RbNa2BO3 (Pmmn, Z = 2, diffraction) | lab-measured | unit cell volume 193 Å³